r2SCAN predicts that CaUO4 [R-3m] (remark: without LO-TO splitting) has a highest phonon wavenumber at q = 0 (without LO–TO splitting) of 690 cm⁻¹. In the lab, it shows a highest zone-centre phonon of 696 cm⁻¹ (Raman spectroscopy).

r²SCAN+rVV10 predicts that KYP₂Se₆ [No. 19] has an energy offset between the first and second valence bands of 0.00 eV.

r2SCAN predicts that intermetallic MnPd₃Cu [No. 15] has a largest local spin moment inside an integration sphere of 4.12 μB.

r2SCAN predicts that intermetallic CaMg₅Rh₂ [No. 71] has a bulk modulus K of 50 GPa.

HSE06 predicts that BiInSn₂S₅ (bismuth indium tin sulfide) [No. 36] has a computed minimum direct band gap of 1.79 eV, a computed band-gap energy (incl. SOC) of 1.29 eV and a computed spin-orbit-corrected direct band-gap energy of 1.33 eV.

HSE06 gives Rb₂CuAuI₆ (rubidium copper gold iodide) [No. 139] a formation energy per atom of -0.84 eV per atom.

r2SCAN predicts that BaZnO2 [Pna21] (remark: has imaginary modes) has a max. polar LO freq. of 596 cm⁻¹.

r²SCANh gives Ba₄Nb₂O₉ (barium niobium oxide) [No. 176] a formation energy per atom of -3.16 eV per atom.

r2SCAN predicts that Ti₂WGe₆ (titanium tungsten germanide) [No. 21] has an average interband ε₂ between 800 and 2500 nm of 30.

r2SCAN predicts that Ba6Co2ON6 [R-3] has an average net Bader charge per Ba atom of 1.37 e, an average net Bader charge per Co atom of 0.87 e, an average net Bader charge per O atom of -1.44 e and an average net Bader charge per N atom of -1.40 e.

r2SCAN predicts that Tl₂Ba₄Cu₂HgO₁₀ [No. 139] has a Cu spin moment magnitude (with SOC) of 0.47 μB.

r2SCAN predicts that ZrNbB4 [P6/mmm] has a modulus of elasticity in shear of 228 GPa, a tensile modulus of 533 GPa, a Poisson's ratio (μ) of 0.17, a D_calc of 6.47 g cm⁻³, a hydrostatic bulk modulus of 268 GPa and an AU of 0.18.

PBEsol gives a neutral tellurium vacancy (V_Te) (site 1 of 2) in Pb₅HgTe₆ (lead mercury telluride) [No. 12] (36-atom cell) a computed energy gap between occupied and unoccupied states of 0.000 eV.

r²SCAN+SOC predicts that conduction-band electrons in Ba₃Lu₄O₉ (barium lutetium oxide) [No. 155] has a Seebeck coefficient α for a doping density of 1e+18/cm³ at 900 K of -766 μV K⁻¹, a Seebeck coefficient α for a doping density of 1e+19/cm³ at 900 K of -568 μV K⁻¹, a Seebeck coefficient α for a doping density of 1e+20/cm³ at 900 K of -369 μV K⁻¹ and a Seebeck coefficient α for a doping density of 1e+21/cm³ at 900 K of -169 μV K⁻¹.

ensemble Monte Carlo (on r²SCAN's valleys corrected by HSE06, with an input set by hand) gives chalcopyrite magnesium silicon arsenide [No. 122] (bands: hse06, direction: fastest, kelvin: 300, field: 100, length: 50, height: 0.53) (remark: with an input chosen by hand) a peak electron drift velocity of 1.24 10⁷ cm/s, an electric field to reach 90% of the maximum electron drift velocity of 35 kV/cm, an electric field at peak electron drift velocity of 50 kV/cm, a (v_peak − vd(2E_peak))/v_peak for electrons of 22 %, an electron drift velocity at 100 kV/cm of 0.96 10⁷ cm/s and a mean electron energy ⟨E⟩ (F = 100 kV/cm) of 0.497 eV.

r2SCAN predicts that Ti₃AuC (titanium gold carbide) [No. 63] has a Re(ε) at 633 nm of -1.3 and an Im(ε) at 633 nm of 19.

r²SCAN+rVV10 predicts that CrIrTe (chromium iridium telluride) [No. 38] has an exfoliation energy per unit area of 26.4 meV/Å^2, an E_exfoliation of 65 meV per atom, a Fermi-level DOS of the isolated layer of 0.48 per eV per atom, a vacuum level shift ΔE_vac across the layer of 0.10 eV and a monolayer total magnetic moment of 0.29 μB per formula unit.

r2SCAN predicts that LiGdSe2 [R-3m] has a net magnetic moment μ of 0.00 Bohr magnetons per atom.

a dielectric-dependent hybrid+SOC gives β-Al₀.₅In₀.₂₅Ga₁.₂₅O₃/β-(Al₀.₂₅Ga₀.₇₅)₂O₃ (substrate: β-Ga₂O₃(−201)) a conduction band discontinuity ΔEc (positive if higher in β-(Al0.25Ga0.75)2O3) of 0.061 eV, a computed Eg(β-Al₀.₅In₀.₂₅Ga₁.₂₅O₃) of 5.183 eV and a computed Eg(β-(Al0.25Ga0.75)2O3) of 5.409 eV.

r2SCAN gives intermetallic Nb₂Ni₂Sn [No. 136] a product of resistivity and electron mean free path along the least favourable axis of 30.1 ×10⁻¹⁶ Ω m² and a current spin polarisation P of 7 %.

r²SCAN+U gives La₂CoPtO₆ (lanthanum cobalt platinum oxide) [No. 148] a density of states effective mass for electrons of 5.5 mₑ, an effective density of states in the conduction band at 300 K of 3.2e+20 cm^-3, an energy offset of the next same-spin conduction band of 0.15 eV, an effective mass (holes) of 2.5 mₑ, a m*_DOS,h of 3.0 mₑ and an effective density of states for holes at T = 300 K of 1.3e+20 cm^-3.

MEAM (force field) predicts that D03 triiron aluminide (+2% biaxial strain in the (001) plane) has a lowest Γ-point phonon frequency excluding acoustic modes (imaginary reported as negative) of 215.4 cm⁻¹.

r2SCAN predicts that NaScCr2O8·2H2O [C2/c] has an E_hull of 0.0 meV per atom, an E_coh of 4.67 eV per atom and a D_calc of 2.78 g cm⁻³.

r2SCAN predicts that Mg₂SbSe [No. 166] has a wavelength of the dip in reflectivity of 410 nm and a R_min at the reflectivity dip of 21 %.

r²SCAN shifted to the HSE06 gap predicts that CsOs(PO₄)₂ [No. 147] has a refractive index extrapolated to infinite wavelength of 1.87, an electronic contribution to the dielectric constant of 3.50, a real part of the complex refractive index at 589 nm of 1.99, an optical birefringence (λ → ∞) of 0.047, a refractive-index anisotropy at 589 nm of 0.144 and an E_onset (direct absorption, α = 1/μm) of 2.45 eV.

r2SCAN gives SrCa2Ga6 [P6/mmm] a number of electrons in occupied 4s states per Ga atom of 1.1, an occupied Ga 4s band centre relative to EF of -6.61 eV, a number of electrons in occupied 4p states per Ga atom of 2.6 and an occupied Ga 4p band centre relative to EF of -2.28 eV.

r²SCAN with HSE06 band edges gives sulfur-site nitrogen (N_S) in Tb₃CuSnS₇ (terbium copper tin sulfide) [No. 173] (site 2b at 1/3 2/3 0.81, in the growth that favours it most) (remark: further charges may be stable) a formation energy with the Fermi level at midgap of 2.44 eV.

r²SCAN+rVV10 predicts that YZn3Sb3 [P63/mmc] has a density of states at the Fermi level with spin-orbit coupling of 0.06 per eV per atom.

r2SCAN predicts that Rb₄CuSi₂O₇ [No. 2] has a r.m.s. amplitude of vibration of rubidium parallel to the a axis at 298 K of 0.132 angstrom, a square root of the b-axis mean-square displacement of Rb at 298 K of 0.139 angstrom, an rms vibrational amplitude of rubidium in the c direction at 298 K of 0.132 angstrom, a r.m.s. amplitude of vibration of copper parallel to the a axis at 298 K of 0.105 angstrom, a square root of the b-axis mean-square displacement of Cu at 298 K of 0.113 angstrom and an rms vibrational amplitude of copper in the c direction at 298 K of 0.116 angstrom.

HSE06 predicts that hafnium-site lanthanum (La_Hf) in glassy hafnium-silicon-nitrogen-oxygen (18.2 at.% Hf, 18.2 at.% Si, 18.2 at.% N and 45.5 at.% O) (remark: this method failed its lab check in oxides; a learned potential made the glass) has a CTL standard deviation across sites, (0/-1), relative to E_VBM of 0.21 eV.

r2SCAN gives CuAsTe [No. 164] a formation energy per atom of -0.02 eV per atom.

r²SCAN+U predicts that CrV₂O₆ (chromium vanadium oxide) [No. 136] has an elastic stiffness constant C11 of 264 GPa, an elastic stiffness constant C12 of 194 GPa, an elastic stiffness constant C13 of 149 GPa, an elastic stiffness constant C33 of 494 GPa, an elastic stiffness constant C44 of 114 GPa and an elastic stiffness constant C66 of 237 GPa.